When substitutional Sn complexed with an interstitial Cl atom (Sn_Si–Clᵢ) in diamond cubic silicon is calculated with HSE06 (remark: at or just beyond a band edge in HSE06), the transition level above valence band (0/-1) is 1.23 eV and the transition level below conduction band (0/-1) is -0.08 eV. When C₇H₁₄INaO₆ [#20] is calculated with r2SCAN+rVV10, the volume is 10 Å³/atom. We ran r2SCAN on interstitial H next to interstitial H in monoclinic HfO2 [P21/c] and found that its metastable transition level above valence band (+2/+1) is 4.24 eV, its metastable transition level above valence band (+1/0) is 1.01 eV, its metastable transition level above valence band (0/-1) is 4.67 eV and its metastable transition level above valence band (-1/-2) is 3.01 eV. We ran HSE06 on Sr2MoO5 [C2] (at 6 GPa) (remark: without LO-TO splitting) and found that its highest zone-center phonon is 864 cm-1. We ran r2SCAN with HSE06 band edges on a vacancy on the S sublattice (VS) in ZnCdHg₂S₄ [#121] (in the growth limit that most favours this defect) (remark: further charges may be stable) and found that its formation energy with Fermi level in mid gap is 0.97 eV. We ran r2SCAN+rVV10 with HSE06 band edges on P63/mmc Hf(10-11) on R-3m CuAlO2(11-20) (remark: this method failed a lab check: a barrier's change between two metals on one substrate) and found that its electron barrier is 1.49 eV and its hole barrier is 2.01 eV. When Zr3Sc2Zn [P4/mmm] is calculated with HSE06 (remark: without LO-TO splitting), the highest zone-center phonon is 191 cm-1. We ran PBEsol on ScGaAl2N4 [Pmm2] and found that its elastic Debye temperature is 650.0 K. When Ti3Rh2IrGa3 [P-62m] is calculated with r2SCAN, the states at Fermi level with spin-orbit coupling is 0.39 per eV per atom. When a B-on-Si substitution complexed with a F-on-O substitution (BSi–FO) in low quartz (silica) is calculated with HSE06, the net spin moment (charge 0) is 0 μB. We ran PBE0 on CaWO4 [I41/a] and found that its calculated least direct gap is 6.60 eV. When Au₂Pd₆Sc [#136] is calculated with r2SCAN, the states at the Fermi level is 0.46 per eV per atom. We ran r2SCAN+U on MnLa₄Si₃O₁₃ [#173] and found that its site moments (Mn) is 4.34 μB. We ran r2SCAN on OsPbCa₂O₆ [#146] and found that its nearest neighbours (Os–O) is 1.89 Å, its nearest neighbours (Ca–O) is 2.28 Å and its nearest neighbours (Pb–O) is 2.30 Å. We ran r2SCANh on Rb₃Ti₃O₂₀P₅ [#29] (using the r²SCAN-relaxed structure) and found that its calculated band gap is 4.0 eV. Experiment gives it a band gap of 3.54 eV (orthorhombic, UV-Vis diffuse reflectance). When VB on top of O-terminated diamond(100) is calculated with r2SCAN, the interface energy is -2.43 J/m². We ran r2SCAN+DMFT at 600 K with a fixed double counting on FeTaGe [#62] (double counting: fixed, bands: r2scan, kelvin: 600) and found that its magnetic ions' share of the states at the poorer edge of the gap by DMFT, taken as 0 if there is no gap or a wide band sets it is 0.00 %. We ran HSE06 on a Hf-on-Si substitution complexed with a Mg-on-Si substitution (HfSi–MgSi) in β-silicon nitride and found that its binding energy (positive if they attract) (Fermi level at mid-gap) is 0.05 eV and its binding energy (positive if they attract) (between neutral defects) is 0.47 eV. When AlAs₃O₉ [#9] is calculated with r2SCAN, the energy above hull is 29 meV/atom, the cohesive energy is 4.53 eV/atom and the density is 3.88 g/cm³. We ran r2SCAN on Y₄N₂SeS₂ [#12] (calculated at 300 K) and found that its lattice thermal conductivity (a) is 5.7 W/(m K), its lattice thermal conductivity (b) is 11 W/(m K) and its lattice thermal conductivity (c) is 6.3 W/(m K). We ran HSE06 with spin–orbit coupling on p-type carriers in double perovskite ReSr₂LiO₆ [#87] and found that its Seebeck coefficient at 300 K (doping 1e+18 per cm³) is 770 μV/K, its Seebeck coefficient at 300 K (doping 1e+19 per cm³) is 571 μV/K, its Seebeck coefficient at 300 K (doping 1e+20 per cm³) is 373 μV/K and its Seebeck coefficient at 300 K (doping 1e+21 per cm³) is 179 μV/K. We ran r2SCAN on Co₂Sc₁₃ [#2] and found that its volume is 23 Å³/atom. We ran r2SCAN on CdZn4Te5 [I-4] and found that its volume is 30 Å³/atom. When Ga₅Rh₂La₅ [#12] is calculated with r2SCAN, the interband ε2 (0.5 eV) is 75, the interband ε2 (0.75 eV) is 50, the interband ε2 (1 eV) is 42, the interband ε2 (1.25 eV) is 33, the interband ε2 (1.5 eV) is 24 and the interband ε2 (2 eV) is 17.